- Sr3InP3 [Pnma]: r²SCAN with spin–orbit coupling (remark: The undoped crystal's own electrons and holes change the coefficient by 10 μV/K or more up to 10¹⁸ per cm³ at 900 K, and the second set's often at heavier doping and lower temperature too. Those values hang on the gap, and on giving electrons and holes the same relaxation time. r2SCAN usually makes a gap too narrow. HSE06 gives these bands a gap of 1.42 eV) undoped Seebeck coefficient (600 K) -489 μV/K, undoped Seebeck coefficient (900 K) -440 μV/K
- superfluorous phase B (Mg10Si3O14F4): r2SCAN static dielectric constant 7.9
- Ti3Cr2Si3 [P63/mcm]: r2SCAN shear modulus 101 GPa, Young's modulus 247 GPa, Poisson ratio 0.22, density 5.04 g/cm³, hydrostatic bulk modulus 147 GPa, universal anisotropy index 0.53
- Hf5In2 [C2/m]: r2SCAN nearest neighbours (Hf–In) 3.07 Å, nearest neighbours (Hf–Hf) 3.08 Å
- AgSc2Y6 [P42/mnm, no. 136]: r2SCAN formation energy 0.03 eV per atom
- Cu2CaLi2As2 [R-3m, no. 166]: r2SCAN computed band gap 0.00 eV
- Zn2Pt9Hf [P4/mmm, no. 123]: r2SCAN field gradient's asymmetry (Hf) 0.00, field gradient Vzz (Zn) 0.29 ×10²¹ V/m², field gradient's asymmetry (Zn) 0.00
- TaHfSe2Te2 [P-3m1, no. 164]: rVV10 elastic constant C33 46.81 GPa, elastic constant C44 13.68 GPa, Poisson's ratio (Hill average) 0.232
- Pd9Ni2Cr [P4/mmm, no. 123]: r²SCAN with spin–orbit coupling orbital moments (spins along c, Ni) 0.101 μB, orbital moments (spins along a, Ni) 0.095 μB
- Co2ReO7H3 [P-3, no. 147]: r²SCAN+U+rVV10 formation energy -1.38 eV per atom
- Ca5P3O12 [P63/m, no. 176]: r2SCAN formation energy -3.08 eV per atom
- rock-salt aluminium nitride, +1.2% biaxial strain in the (001) plane: r2SCAN (remark: without LO-TO splitting) highest zone-center phonon 519 cm⁻¹; vs measured: AlN (F-43m): highest zone-centre phonon 646 cm⁻¹ (film, infrared spectroscopic ellipsometry)
- Pmn21 WTe2(001) on F-43m AlP(110): r²SCAN+rVV10 with HSE06 band edges (remark: this method failed a lab check: a barrier's change between two metals on one substrate) electron barrier 0.54 eV, hole barrier 1.73 eV
- MgNa2GeO4 [Pc, no. 7], free carriers (electrons): r²SCAN with spin–orbit coupling highest power factor over relaxation time (300 K) 2.7 ×10¹⁰ W/(m K² s), highest power factor over relaxation time (600 K) 7.4 ×10¹⁰ W/(m K² s), highest power factor over relaxation time (900 K) 13 ×10¹⁰ W/(m K² s)
- SnAlZn2Sr [I4mm, no. 107]: r2SCAN colour CIELAB (L*) 79, colour CIELAB (a*) -2, colour CIELAB (b*) 1, colour CIELAB (C*) 2
- hafnium orthosilicate [I41/amd, no. 141], complex formed by Hf-site La and Hf-site Ti: r2SCAN transition level above valence band (+1/0) -0.12 eV, transition level above valence band (0/-1) 0.27 eV, transition level above valence band (-1/-2) 3.70 eV, transition level above valence band (-2/-3) 5.80 eV
- NbLi5O5 [C2/m, no. 12], (001) face, outermost layer half a plane of Li, subsurface Li and O, from the bulk band edges: r2SCAN surface ionization energy 4.45 eV
- ZnIr2V [P4/mmm, no. 123], at 2 GPa: PBEsol+DMFT largest lasting moment of a d shell in the paramagnet 0.271 μB, largest instantaneous moment of a d shell 1.802 μB, mass enhancement of the quasiparticles 1.189
- Ga2Co2LaB [P4/mmm, no. 123]: PET-OMat-S (machine-learned potential) lowest optical phonon at the zone centre (negative if imaginary) 113.2 cm⁻¹
- MgCuSn [P-62m]: r2SCAN mean Bader basin volume (Mg) 6.6 Å³, mean Bader basin volume (Cu) 21.1 Å³, mean Bader basin volume (Sn) 28.0 Å³
- Hf4ZnSnO2 [P-6m2]: r2SCAN (remark: doubtful: it relaxed to a cell whose proportions differ from the given one's by over 8%) volume 15.9 Å³ per atom
- Ga3CoCa [Pnma, no. 62]: r2SCAN largest spin moment within a sphere 0.84 μB
- In6PtGe2O9 [Fm-3m, no. 225], O vacancy defect, site 4b at 0.5 0.5 0.5: r²SCAN with HSE06 band edges (remark: further charges may be stable) unpaired electrons (charge +2) 0.00, unpaired electrons (charge +1) 1, unpaired electrons (charge 0) 0.00
- BaAg2RuBr8 [P-1]: r²SCAN+rVV10 field gradient Vzz (Ag) 3.55 ×10²¹ V/m², field gradient's asymmetry (Ag) 0.21, field gradient Vzz (Ba) 8.61 ×10²¹ V/m², field gradient's asymmetry (Ba) 0.36, quadrupole coupling size (Ba) 49.1 MHz, highest NQR line (Ba) 25.1 MHz